[r²SCAN] ScAg2Cs3F9 [#164]: hull distance = 16 meV per atom, crystal binding energy relative to isolated atoms = 4.14 eV atom⁻¹, D(EF) = 0.21 per eV per atom, γ_band = 7.2 mJ/(mol K²), volumetric mass density = 5.18 g/cc
[r²SCAN+U] Sn3Fe5Ca3O16 [#6]: hull distance = 65 meV per atom, D(EF) = 0.06 per eV per atom, γ_band = 3.5 mJ/(mol K²), volumetric mass density = 5.36 g/cc, formation energy with SOC = -2.113 eV atom⁻¹
[r²SCAN] Sc3SiTe2 [#12]: hull distance = 3 meV per atom, crystal binding energy relative to isolated atoms = 4.75 eV atom⁻¹, D(EF) = 0.43 per eV per atom, γ_band = 6.12 mJ/(mol K²), volumetric mass density = 4.84 g/cc, formation energy with SOC = -1.191 eV atom⁻¹
[r²SCAN] AgPd3Ca2 [#194]: hull distance = 11 meV per atom, crystal binding energy relative to isolated atoms = 3.83 eV atom⁻¹, D(EF) = 0.39 per eV per atom, γ_band = 5.58 mJ/(mol K²), volumetric mass density = 7.21 g/cc
[r²SCAN+rVV10] MnCrS4 [C2/m]: hull distance = 58 meV per atom, crystal binding energy relative to isolated atoms = 4.04 eV atom⁻¹, D(EF) = 0.36 per eV per atom, γ_band = 5.10 mJ/(mol K²), volumetric mass density = 3.72 g/cc
[r²SCAN+rVV10] PtAlTe4 [C2/m]: hull distance = 49 meV per atom, crystal binding energy relative to isolated atoms = 3.70 eV atom⁻¹, D(EF) = 0.37 per eV per atom, γ_band = 5.28 mJ/(mol K²), volumetric mass density = 7.75 g/cc, formation energy with SOC = -0.377 eV atom⁻¹
[r²SCAN] Pd2Ni2TiZrHfAs4 [#6]: hull distance = 21 meV per atom, crystal binding energy relative to isolated atoms = 4.98 eV atom⁻¹, D(EF) = 0.18 per eV per atom, γ_band = 4.7 mJ/(mol K²), volumetric mass density = 8.61 g/cc, formation energy with SOC = -0.819 eV atom⁻¹
[r²SCAN] Al2InC [#194]: hull distance = 106 meV per atom, crystal binding energy relative to isolated atoms = 4.32 eV atom⁻¹, D(EF) = 0.12 per eV per atom, γ_band = 1.12 mJ/(mol K²), volumetric mass density = 5.08 g/cc
[r²SCAN] LaYGa6 [P-6m2]: hull distance = 35 meV per atom, crystal binding energy relative to isolated atoms = 3.74 eV atom⁻¹, D(EF) = 0.29 per eV per atom, γ_band = 5.44 mJ/(mol K²), volumetric mass density = 6.56 g/cc
[r²SCAN+rVV10] Tl3Pb2CrSe6 [C2/m]: hull distance = 52 meV per atom, crystal binding energy relative to isolated atoms = 3.30 eV atom⁻¹, D(EF) = 0.34 per eV per atom, γ_band = 9.5 mJ/(mol K²), volumetric mass density = 8.09 g/cc, formation energy with SOC = -0.476 eV atom⁻¹
[r²SCAN] SrSn4 [Imma]: hull distance = 90 meV per atom, crystal binding energy relative to isolated atoms = 3.24 eV atom⁻¹, D(EF) = 0.44 per eV per atom, γ_band = 5.20 mJ/(mol K²), volumetric mass density = 6.44 g/cc, formation energy with SOC = -0.271 eV atom⁻¹; vs experiment: SrSn4 (Cmcm): Sommerfeld coefficient 9.7 mJ/(mol K²) (roughly, from the low-temperature heat capacity, on a single crystal)
[r²SCAN] Fe4NbZr [#164]: hull distance = 13 meV per atom, crystal binding energy relative to isolated atoms = 5.23 eV atom⁻¹, D(EF) = 0.74 per eV per atom, γ_band = 10.44 mJ/(mol K²), volumetric mass density = 7.86 g/cc